Calculated properties

GGA-PBE predicts that Li2O6SnW (space group P4/m) (pressure: 10 GPa) has a calculated VBM–CBM gap of 2.4 eV.
GW (G0W0 from PBE) gives rock-salt lead(II) telluride a calculated VBM–CBM gap of 0.9 eV. As measured, it has a band gap of 0.31 eV (rock salt, 300 K).
GGA-PBEsol gives AgLi (space group I41/amd) a calculated VBM–CBM gap of 0.0 eV.
HSE06 gives EuMgPb (space group Pnma) a calculated VBM–CBM gap of 0.0 eV.
r²SCAN gives ZrReP (space group P-62m) a calculated VBM–CBM gap of 0.0 eV.
r²SCAN gives hexagonal Laves phase Fe2Ti (spin-restricted) a calculated VBM–CBM gap of 0.0 eV.
GGA-PBE gives MgTe4Zn3 (space group I-42m) a calculated VBM–CBM gap of 1.3 eV. In the lab, MgTe4Zn3 (alloy, F-43m) shows a band gap of 2.4 eV (UV-vis-NIR transmittance).
HSE06 predicts that BaF2 (space group P-62m) has a calculated VBM–CBM gap of 8.4 eV. As measured, BaF2 (Fm-3m) has a band gap of 10.6 eV (probably a direct gap, at 298 K, by two-photon absorption).
GGA-PBEsol predicts that CGeTi2 MAX phase has a calculated VBM–CBM gap of 0.0 eV. In the lab, CGeTi2 (P63/mmc) shows a band gap of 0 eV (a metal, no gap).
r²SCAN+rVV10 predicts that caesium tetrachloropalladate(II) (space group P4/mmm) has a calculated VBM–CBM gap of 2.0 eV.
HSE06 predicts that Hf2N4Sn (space group Fd-3m) has a calculated VBM–CBM gap of 0.6 eV.
HSE06 gives Bi3Cl2NaO4 (space group Amm2) a calculated VBM–CBM gap of 3.5 eV. In the lab, Bi3Cl2NaO4 (alloy, I4/mmm) shows a band gap of 3.04 eV (UV-vis diffuse reflectance).